Within HSE06, Cd on Ga's site next to a vacancy of Ga in wurtzite GaN (P63mc) (remark: Cd_Ga–v_Ga(+2) can rearrange into a lower defect; the host may rearrange around Cd_Ga–v_Ga(+2); Cd_Ga–v_Ga(+1) can rearrange into a lower defect; the host may rearrange around Cd_Ga–v_Ga(+1); Cd_Ga–v_Ga can rearrange into a lower defect) is found to have a (2+/+) charge transition level above the VBM of 0.50 eV and a (2+/+) charge transition level below the CBM of 2.70 eV.

Sn on Hf's site next to interstitial H in monoclinic HfO2 (P21/c) was studied in PBE0, where its (+/-) charge transition level above the VBM equals 4.42 eV and its (-/3-) charge transition level above the VBM equals 5.06 eV.

Within r2SCAN, LaNbGa (P4/nmm, #129) is found to have an elastic stiffness constant C11 of 88.4 GPa, an elastic stiffness constant C12 of 76.2 GPa, an elastic stiffness constant C13 of 23.8 GPa, an elastic stiffness constant C33 of 53.4 GPa, an elastic stiffness constant C44 of 20.4 GPa and an elastic stiffness constant C66 of 53.1 GPa.

thallium(I) iodate (R3m, #160) was studied in r2SCAN, where its frequency of the strongest IR mode equals 703 1/cm, its absolute infrared intensity of the most intense band equals 1974 km/mol, its total intensity of the IR-active modes equals 2894 km/mol and its maximum polar-mode LO frequency ω_LO equals 787 1/cm.

CeAg3Br8 (R-3m, #166) was studied in r2SCAN+rVV10, where its 4d-projected local density of states at the Fermi level per eV per silver atom equals 0.85, its 5d-projected local density of states at the Fermi level per eV per cerium atom equals 0.10, its 4f-projected local density of states at the Fermi level per eV per cerium atom equals 0.31 and its 4p-projected local density of states at the Fermi level per eV per bromine atom equals 0.63.

strontium nickel tungstate (I4/m, #87) (start: r²SCAN) was studied in G₀W₀@r2SCAN, where its G0W0 quasiparticle band gap (r2SCAN starting point) equals 3.76 eV, its minimum direct quasiparticle gap within a single spin channel (G_0W_0, r²SCAN starting point) equals 3.84 eV, its energy separation between spin-up and spin-down conduction band edges from one-shot GW on r2SCAN equals 0.00 eV and its energy separation between the spin-up and spin-down valence band maxima in single-shot GW starting from r2SCAN equals 0.00 eV. Measurements on it find an optical gap of 3.17 eV (from a Tauc plot for direct transitions, at room temperature, by diffuse reflectance, on a powder).

Within HSE06, La on Zr's site next to Y on Zr's site in ZrSiO4 (I41/amd) is found to have a pair binding energy (isolated defects minus complex) for E_F at midgap of -0.29 eV, a pair binding energy (isolated defects minus complex) for Fermi level at the host's own trapped electron's level of -0.29 eV and a pair binding energy (isolated defects minus complex) for neutral pair from neutral constituents of 0.21 eV.

Sr4CrTa3O12 (Im-3m, #229) was studied in r2SCAN+U, where its rigidity modulus equals 98.7 GPa, its Young modulus equals 252 GPa, its Poisson's ratio σ equals 0.28, its D_calc equals 7.41 g/cm3, its K equals 190 GPa and its universal anisotropic index equals 0.28.

Within r2SCAN, TiFe22B6 (Fm-3m) is found to have a m(Ti) of -0.88 μ_B and a m(B) of -0.22 μ_B.

Within the study of a defect (r2SCAN, against HSE06's band edges), a nickel interstitial in GaAlSbAs (R3m, #160) is found to have a defect formation energy E_f (E_F at midgap, most favorable chemical potentials) of 1.44 eV and a formation energy of the interstitial with the Fermi level at midgap, referenced to the pure element of 0.89 eV.

Within r2SCAN, Ga6P2AsSb3 (P3m1, #156) is found to have a lowest zone-centre optic mode frequency (negative when imaginary) of 34.83 1/cm, a lattice thermal conductivity (κ_xx + κ_yy + κ_zz)/3 at room temperature of 17.42 W/mK, a lattice thermal conductivity perpendicular to the c axis at room temperature of 20.50 W/mK and an isotropic average of the lattice thermal conductivity tensor at room temperature in the absence of isotopic disorder of 17.76 W/mK.

Within r2SCAN, Ca2Cu3GaAl4 (P-4m2, #115) is found to have a K_0 of 76 GPa.

the orthorhombic CoGe2(110)/α-Li3N(10-10) interface was studied in r2SCAN+rVV10 (remark: this method failed a lab check: work of separation), where its work of separation equals 1.47 J/m².

A 2D sheet of Zr3S5Te (P31m, #157) (number of layers: 3) was studied in r2SCAN+D3(BJ), where its cleavage energy equals 0.3 J/m².

Within r2SCAN+U, Rb2TlVOF5 (I4mm) is found to have a V-site μ_spin magnitude (incl. SOC) of 0.75 μ_B and a net spin magnetic moment including spin–orbit interaction of 1.00 μB per formula unit.

Within r2SCAN+U, CrWF6 (R-3, #148) is found to have a F_vib including zero-point energy at 50 K of 56 meV per atom, a F_vib including zero-point energy at 100 K of 55 meV per atom, a F_vib including zero-point energy at 200 K of 43 meV per atom, a F_vib including zero-point energy at 298 K of 24 meV per atom, a F_vib including zero-point energy at 600 K of -73 meV per atom and a F_vib including zero-point energy at 1000 K of -259 meV per atom.

Rb4Hf5O12(0001) (P-3, #147) was studied in r2SCAN+rVV10, where its γ_surf equals 0.4 J/m².

Within r2SCAN, TiTa2N3(20-21) (P63/mmc, #194) is found to have a γ_surf of 2.4 J/m².

Within r2SCAN+rVV10, single-layer PtS2 contacted by TiSe2 is found to have a work per unit area to rigidly separate the interface of 0.328 J/m², a monolayer–substrate separation of 2.99 Å, a contact work function of 5.53 eV and a change in E_vac after adding the 2D layer of 0.0114 eV.

The (10-1) surface of CsMoOBr3F2 (P-1) was studied in r2SCAN+rVV10, where its γ_surf equals 0.1 J/m².

Within r2SCAN+rVV10, RbLiMnSe2 (I-4m2) is found to have an enthalpy of formation of -1.3 eV/atom.

PbMn2Cl6 (P-31m, #162) (gap: HSE06, wavelength: 589, thickness: 500) was studied in r2SCAN+U+rVV10 with independent particles and HSE06's gap, at 589 nm, where its index of refraction at λ = 589 nm (if hν is below the direct bandgap) equals 1.98 and its birefringence at 589 nm (if below the direct band gap) equals 0.000.

Within HSE06, AlGa3N2PAs (Cm, #8) is found to have a computed band-gap energy of 0.0 eV.

Within r2SCAN, YNiAuZn (R3m) (+2.25% biaxial strain in the (0001) plane, other dimensions held) is found to have a lowest zone-centre optic mode frequency (negative when imaginary) of 83.84 1/cm.